DFT results

| Formula | Space group | System | Functional | Remark | V/N [Å³ per atom] | measured |
|---|---|---|---|---|---|---|
| MgFePd$_2$ | Pmmm, no. 47 | - | DFT-LDA | not the ground state | 13.9 | - |
| AgAl$_2$F$_7$ | P-1, no. 2 | - | r²SCAN | - | 12.5 | - |
| Zr$_2$N | I4$_1$/amd, no. 141 | without spin polarization | r²SCAN | - | 16.4 | - |
| Hf4C3N | Cmmm | - | r²SCAN | - | 12.3 | - |
| Ag$_2$AsS$_3$ | Imm2, no. 44 | - | r²SCAN | - | 22.4 | - |
| ilmenite-type ZnGeO$_3$ | R-3, no. 148 | - | HSE | - | 9.9 | - |
| cubic perovskite CsMgCl$_3$ | - | under 2 GPa pressure | BLYP | - | 26.7 | - |
| ZnSnAsP | R3m | - | r²SCAN | - | 24.0 | - |
| ErIrSi3 | I4mm | - | BEEF-vdW | - | 17.2 | - |
| BaYMg17 | R3m | - | r²SCAN | - | 25.2 | - |
| SrSeO$_3$ | Pnma, no. 62 | - | r²SCAN | - | 15.3 | SrSeO3 (P21/m): volume 15.29 Å³/atom (295 K, diffraction) |
| InTiVI$_6$ | C2, no. 5 | - | r2SCAN+U+rVV10 | - | 37.7 | - |
| Ta2V3Rh | R-3m | - | r2SCAN+D3(BJ)-ATM | - | 14.9 | - |
| B$_5$P$_3$AsSb | R3m, no. 160 | - | HSE | - | 13.2 | - |
| Si$_3$GeTe$_4$I$_4$ | P1, no. 1 | -0.75% biaxial strain parallel to (010) | PET-OMat-S+D3(BJ) (machine-learned potential) | - | 34.4 | - |
| maricite-type AgMnVO$_4$ | - | - | r2SCAN+U+rVV10 | - | 12.3 | - |